Calculations on cubic nickel chromite with r2SCAN+U yield a m_spin(Ni) of 1.66 μ_B and a m_spin(Cr) of 2.45 μ_B. In experiments on NiCr2O4 (Fddd), the ordered moment is 1.83 μB (for Ni, 2 K, neutron powder diffraction) and the ordered moment is 1.49 μB (for Cr, 2 K, neutron powder diffraction).